rhombohedral Au$_{2}$CuInSn$_{2}$ (R3m), same cell size and shape as AgInAu$_{2}$Sn$_{2}$ by DFT (r2SCAN) => mean density of states in a window of roughly ±0.2 eV centred on E$_{F}$ 0.324 states/eV per atom, direction-averaged ω$_{p}$ 6.188 eV, ab-plane unscreened plasma frequency 6.277 eV, c-axis unscreened plasma energy 6.006 eV, ρ × λ (directional average) 13.39 10⁻¹⁶ Ω m², resistivity–mean free path product in the basal plane 13.08 10⁻¹⁶ Ω m²
trigonal PtS$_{6}$WZr (P3m1) by r2SCAN+rVV10 => mean density of states in a window of roughly ±0.2 eV centred on E$_{F}$ 0.195 states/eV per atom
trigonal FeH$_{6}$LiNa$_{2}$ (P$\bar{3}$m1) by DFT (LDA) => mean density of states in a window of roughly ±0.2 eV centred on E$_{F}$ 0.648 states/eV per atom, spin polarization near the Fermi level -100 %, highest spin magnetic moment among all atomic sites 1.013 μ_B
monoclinic C$_{4}$HfMoTi$_{2}$ (C2/m), (001)-plane biaxial strain: +0.75% by DFT-PBEsol => mean density of states in a window of roughly ±0.2 eV centred on E$_{F}$ 0.329 states/eV per atom, energy relative to the unstrained structure 2.275 meV per atom, average in-plane stress (tensile positive) 4.602 GPa
SrCuO2 (Cmcm) by WC (remark: doubtful: a missing or small moment may come from starting with too little spin, or none) => mean density of states in a window of roughly ±0.2 eV centred on E$_{F}$ 0.172 states/eV per atom
orthorhombic ruthenium monosilicide (Pnma), same cell size and shape as PtSi by hybrid DFT (HSE06) => mean density of states in a window of roughly ±0.2 eV centred on E$_{F}$ 0.535 states/eV per atom
tetragonal Ca$_{3}$SrZn$_{2}$ (P4mm) by OFR2 => mean density of states in a window of roughly ±0.2 eV centred on E$_{F}$ 0.806 states/eV per atom
tetragonal Ba$_{2}$Cu$_{2}$F$_{2}$PSb (P4mm) by hybrid DFT (HSE06) => mean density of states in a window of roughly ±0.2 eV centred on E$_{F}$ 0.229 states/eV per atom
tetragonal Cu$_{2}$IrZn (I4/mmm), same cell size and shape as IrRh$_{2}$Zn by DFT (LDA) => mean density of states in a window of roughly ±0.2 eV centred on E$_{F}$ 0.638 states/eV per atom, average electron speed at the Fermi level 3.815 10⁵ m/s
L12-ordered AgCu$_{3}$(111) slab, 8.6 Å slab by MS-B86bl => mean density of states in a window of roughly ±0.2 eV centred on E$_{F}$ 0.268 states/eV per atom
L12 Fe$_{3}$Ge, uniaxial strain ∥ [111]: -3%, transverse dimensions constant by DFT-PBEsol => mean density of states in a window of roughly ±0.2 eV centred on E$_{F}$ 0.820 states/eV per atom, average electron speed at the Fermi level 2.215 10⁵ m/s, spin polarization near the Fermi level -56.39 %, highest spin magnetic moment among all atomic sites 2.098 μ_B, σ (uniaxial, tension positive) -12.20 GPa; vs measured: unstrained Fe3Ge (Pm-3m): ordered moment = 2.2 μB (for Fe, magnetization and Mossbauer spectroscopy)
Zr2AuGe2 (P4/mbm), (100) surface, 3.4 Å film by hybrid DFT (HSE06) => mean density of states in a window of roughly ±0.2 eV centred on E$_{F}$ 0.594 states/eV per atom